DFT results

r2SCAN gives LaMnFeCrN4 (P3_1, trigonal) a net magnetic moment μ of 0.25 Bohr magnetons per atom.

r2SCAN predicts that Ba3CaTiWO9 (P63mc) has a calculated minimum direct band gap of 3.40 eV and a calculated band-gap energy (incl. SOC) of 3.32 eV.

r2SCAN gives Zr2Ag2In (Cmmm) a modulus of rigidity of 36.9 GPa, a Young's modulus E of 99.2 GPa, a Poisson's ratio σ of 0.34, a D_calc of 8.51 g/cm3, a hydrostatic bulk modulus of 105 GPa and a universal anisotropy of 1.1.

HSE06 gives the complex formed by arsenic-site sulfur and an indium-site vacancy (SAs–VIn) in CuAu-I ordered InGaAs2 (ordered alloy) (remark: v_In can rearrange into a lower defect) a binding energy (> 0 is attractive) for S_As^{•} + V_In′ → (S_As–V_In)^{×} of 0.72 eV, a binding energy (> 0 is attractive) for S_As^{•} + V_In′′ → (S_As–V_In)′ of 1.03 eV and a binding energy (> 0 is attractive) for S_As^{•} + V_In′′ + e⁻ → (S_As–V_In)′′ of 1.18 eV.

r²SCAN+rVV10 gives CaBi2Sb (P4/mmm) an unscreened plasma energy of the conduction electrons of 7.09 eV, a lowest of the three principal unscreened plasma energies of 6.87 eV, an energy of the lowest-lying plasmon of 13.94 eV, a negative of the ratio of the real to the imaginary part of the permittivity at 633 nm of 1.3, an opaque-surface solar absorptance α_sol of 22 % and a visible light transmittance of a 10 nm film of 22 %.

HSE06 gives Ga4Te3Se3 (P1, triclinic) a D_calc of 5.120 g/cm3, a mean NN distance of 2.456 Å, a lattice constant a of 7.041 Å, a b lattice parameter of 7.057 Å, a lattice constant c of 7.064 Å and an average bond length from Se to its 2 closest atoms of 2.399 Å.

r2SCAN predicts that Sc6Rh5 (Immm, orthorhombic) has a modulus of rigidity of 49.0 GPa, a Young's modulus E of 130 GPa, a Poisson's ratio σ of 0.33, a D_calc of 6.64 g/cm3, a hydrostatic bulk modulus of 125 GPa and a universal anisotropy of 0.53.

r2SCAN predicts that ScGa2AlN4 (P-4m2, tetragonal) (biaxially strained by -2% in the (110) plane) has a cell volume per atom of 11.7 Å^3/atom.

r2SCAN predicts that NiAs-type MnSb (P63/mmc) has a cell volume per atom of 21.6 Å^3/atom. Measurements on it find a volume of 21.26 Å³/atom (diffraction).

r2SCAN predicts that AlSb (001) contacted by ErSi has an interfacial energy γ of 0.418 J m⁻².

r²SCAN with HSE06's shift gives glassy Ge49Se31Sb20 (remark: a learned potential made the glass; this method failed a lab check: Tauc gap, between like materials) a calculated Tauc optical gap of 0.470 eV.

r²SCAN+rVV10 shifted to the HSE06 gap gives Zr3SBr7 (P3m1, trigonal) a calculated absorption onset relative to the band gap of 0.13 eV, a direct absorption edge (α = 10 μm⁻¹) of 1.66 eV, a direct contribution to the absorption coefficient at 589 nm of 5.9 per μm and a photovoltaic efficiency limit of a 0.5 μm film from direct optical transitions of 27.6 %.

HSE06 gives Li2PdNpO6 (R3) a calculated E_g of 2.35 eV.

r2SCAN predicts that melt-quenched amorphous Ga20Mg70Zn10 (remark: a learned potential made the glass; not converged) has a S(300 K) of 1.0 μV K⁻¹.

MACE-MPA-0 (machine-learned potential) gives Na2Ga2O2SSe (Pm, monoclinic) a lowest zone-center optical phonon frequency (negative if imaginary) of 72.70 1/cm.

HSE06 gives Na2TiWO6 (P4mm, tetragonal) a calculated minimum direct band gap of 2.96 eV, a calculated band-gap energy (incl. SOC) of 2.94 eV and a calculated E_g^dir (with SOC) of 2.95 eV.

MACE-MPA-0 (machine-learned potential) predicts that SrFeRhP2 (I-4m2, tetragonal) has a formation energy from the elements of -0.87 eV per atom.

r²SCAN+rVV10 with HSE06 band edges predicts that a zinc-site vacancy (VZn) in MgZnSe2 (I-42d, tetragonal) (remark: further charges may be stable) has an E_ZPL (electron capture, initial charge -1) of 1.47 eV, a relaxation energy for electron capture in charge state -1 of 0.52 eV, a ⟨ħω⟩ (e⁻ capture, initial q = -1) of 25 meV, a Huang–Rhys factor (lower bound) for electron capture in the -1 charge state of 21.1, a classical barrier for nonradiative electron capture in the -1 charge state of 0.43 eV and a photoluminescence peak energy for radiative recombination of a conduction-band electron with the defect in charge state -1 of 0.95 eV.

r2SCAN gives MgIn (I4_1/amd, tetragonal) an unscreened plasma energy of the conduction electrons of 8.37 eV, a lowest of the three principal unscreened plasma energies of 8.04 eV, an energy of the lowest-lying plasmon of 11.34 eV, a negative of the ratio of the real to the imaginary part of the permittivity at 633 nm of 1.4, an opaque-surface solar absorptance α_sol of 15 % and a visible light transmittance of a 10 nm film of 13 %.

r2SCAN gives FeIr3 (Pmmn) a V_zz(Fe) of -0.74 ×10²¹ V/m² and a quadrupole asymmetry parameter for iron of 0.81.

r²SCAN+rVV10 predicts that Te (10-10) (P3_121) deposited on Ge (100) (Fd-3m) has an interfacial work of separation of 0.78 J m⁻², a shortest distance across the interface of 2.61 Å and an interfacial dipole shift of -0.14 eV.

r²SCAN+rVV10 gives CeAg3Br7 (Cm, monoclinic) an energy above the hull (EAH) of 79 meV atom⁻¹, an atomization energy per atom of 3.17 eV per atom and a D_calc of 4.87 g/cm3.

r2SCAN predicts that Ca2CuSn6 (Amm2, orthorhombic) has an incompressibility of 48 GPa.

r²SCAN+rVV10 gives C14H14CdN2O5 (P-1, triclinic) an energy above the hull (EAH) of 149 meV atom⁻¹, an atomization energy per atom of 4.97 eV per atom and a D_calc of 1.98 g/cm3.